Calculated properties

F6 Mn1 Sn1 Tl2 (R-3) | r²SCAN+U | electric field gradient V$_{zz}$ at Sn 3.15 ×10²¹ V/m² | Sn quadrupolar asymmetry parameter η$_{Q}$ 0.02 | electric field gradient V$_{zz}$ at F 4.65 ×10²¹ V/m² | F quadrupolar asymmetry parameter η$_{Q}$ 0.07
Al1 Ba1 Cu2 Ga2 (Cmcm) | r2SCAN | density of states at the Fermi level 0.23 per eV per atom
Ag2 Al1 Ba6 (Fmmm) | r²SCAN+rVV10 | net magnetic moment μ 0.00 μB/atom
Bi2 Pm1 S6 Tl3 (C2/m) | r²SCAN+rVV10 | CBM effective mass 0.26 m_0
Au1 La3 S7 Si1 (P6$_{3}$), (10-10) surface, S termination above S and La | r2SCAN | Δz of surface S (positive away from the slab center) -0.06 angstrom
Fe1 S1 Se1 (Pmn2$_{1}$), (101) surface, S termination above Fe, from the bulk band edges | HSE06 | surface ionization energy 5.59 eV
In1 Pd2 Se3 (P-3m1) | r2SCAN | Pd 4d PDOS per atom integrated over occupied states 8.9 | centroid of the occupied Pd 4d PDOS (E$_{F}$ = 0) -3.80 eV | In 5s PDOS per atom integrated over occupied states 1.5 | centroid of the occupied In 5s PDOS (E$_{F}$ = 0) -4.82 eV | In 5p PDOS per atom integrated over occupied states 1.4 | Se 4p PDOS per atom integrated over occupied states 4.3
Co1 Cs1 I4 K1 (P2$_{1}$/m) | r²SCAN+U+rVV10 | Curie-Weiss temperature θ$_{CW}$ -15 K
Ag4 Al5 (P-1) | r2SCAN | elastic stiffness constant C$_{44}$ 36.1 GPa | elastic stiffness constant C$_{55}$ 39.8 GPa | elastic stiffness constant C$_{66}$ 29.9 GPa | elastic stiffness constant C$_{14}$ 1.7 GPa | elastic stiffness constant C$_{15}$ 6.4 GPa | elastic stiffness constant C$_{16}$ 5.6 GPa
Al1 Mn2 Ta1 (P4/mmm) | r2SCAN | average Bader charge of Mn -0.42 e | average Bader charge of Ta 0.44 e | average Bader charge of Al 0.41 e
Zn2TiSnO6 (R3) | r²SCAN+D3(BJ) | heat of formation -2.19 eV atom⁻¹
Ag1 Ca1 Sb1 (Pnma) | r²SCAN with spin–orbit coupling (remark: The undoped crystal's own electrons and holes change the coefficient by 10 μV/K or more up to 10¹⁸ per cm³ at 300 K, up to 10¹⁹ at 600 K and up to 10¹⁹ at 900 K, and the second set's often at heavier doping and lower temperature too. Those values hang on the gap, and on giving electrons and holes the same relaxation time. r2SCAN usually makes a gap too narrow. HSE06 gives these bands a gap of 0.33 eV) | intrinsic c-axis conductivity per unit relaxation time (σ$_{c}$/τ) at T = 600 K 1.3 ×10¹⁸ per Ω m s | intrinsic c-axis conductivity per unit relaxation time (σ$_{c}$/τ) at T = 900 K 3.3 ×10¹⁸ per Ω m s
Ag2 Al1 Cu2 (Imm2), -1% uniaxial strain along [100] | PBEsol | average volume per atom 14.2 Å³/atom
Sr3LuScO6 (R-3c) | an estimate of Ce³⁺'s light (PBEsol ΔSCF and a learned potential's force constants, scaled to measurement) | predicted energy of the 5d–4f luminescence of Ce³⁺ 1.77 eV
Ga1 O4 V1 (Cmcm), (112) surface, 2 O termination above O, from the bulk band edges | HSE06 | surface ionization energy 9.16 eV
Au3 Pd8 Pt1 (P-1) | r2SCAN | unsigned on-site spin magnetic moment (Pd, w/ SOC) 0.00 μB | unsigned on-site spin magnetic moment (Pt, w/ SOC) 0.00 μB | net spin magnetic moment including spin–orbit interaction 0.00 μB per formula unit
C$_{5}$H$_{9}$ClI$_{5}$N$_{5}$O (P-1) | r²SCAN+rVV10 | C 2p PDOS per atom integrated over occupied states 2.1 | band center ε_2p − E$_{VBM}$ of occupied C states -6.94 eV | H 1s PDOS per atom integrated over occupied states 0.4 | band center ε_1s − E$_{VBM}$ of occupied H states -8.21 eV | O 2p PDOS per atom integrated over occupied states 5.0 | band center ε_2p − E$_{VBM}$ of occupied O states -5.25 eV
cubic Li(100)/tetragonal MnGa(001) junction | r²SCAN+rVV10 | work of separation (WoS) 2.38 J m⁻² | shortest interatomic distance across the interface 2.66 angstrom | Φ(Li) − Φ(MnGa) -1.75 eV
NdHg (Pm-3m) | r2SCAN | mean Nd Bader volume 22.9 Å³ | mean Hg Bader volume 32.5 Å³
Co5 Y1 Zr4 (P4/mmm) | r2SCAN | spontaneous magnetization 0.30 T | spin polarisation P(E$_{F}$) 59 %
Bi2 Cl7 Rb1 (Cmmm) | r²SCAN+rVV10 | energy spacing of the two uppermost valence bands 0.38 eV
Co2 Ir1 Mo1 (Amm2) | MACE-MPA-0 (machine-learned potential) | average volume per atom 12.8 Å³/atom
Ca3 P2 (C2/m) | r²SCAN+rVV10 | calculated smallest valence-to-conduction band separation at the same k-point 2.13 eV
SrMg4Sn3 (P4/mmm) | r2SCAN | Mg quadrupolar coupling magnitude 0.878 MHz | frequency of the uppermost Mg NQR line 0.263 MHz
C$_{4}$H$_{5}$LiO$_{6}$ (P2$_{1}$) | r²SCAN+rVV10 (remark: without LO-TO splitting) | top zone-centre optical mode 3455 cm-1
S4 Si1 Sn2 (P2$_{1}$/c) | r²SCAN+rVV10 | CBM effective mass 0.78 m_0
Ti2Pt2S3Se5 (Pm), +0.75% uniaxial strain along [001] | HSE06+D3(BJ) | E(ε) − E(0) 0.104 meV atom⁻¹ | uniaxial stress (tension positive) 0.311 GPa
Al3 Cu1 Ru2 (Pmma), (100) surface, 10.4 Å film | r2SCAN | vacuum work function 4.81 eV
Al1 Cu2 Ga5 Gd2 (Amm2) | HISS | net magnetic moment μ 1.42 μB/atom
BiVO4 (Pbcn), (010) surface | r²SCAN+rVV10 | surface electron affinity (semilocal DFT) 4.88 eV | surface ionization energy (IE) calculated with a semilocal XC functional 7.60 eV
YCo3GeB (P6/mmm) | r²SCAN with spin–orbit coupling | anisotropy constant K -0.044 MJ/m³ | magnetic anisotropy energy (MAE) -0.0068 meV per magnetic atom
Ag1 P15 (P-1), (1-10) surface, AgP$_{3}$ termination above 2 P, from the bulk band edges | HSE06 | conduction band minimum below the vacuum level 3.72 eV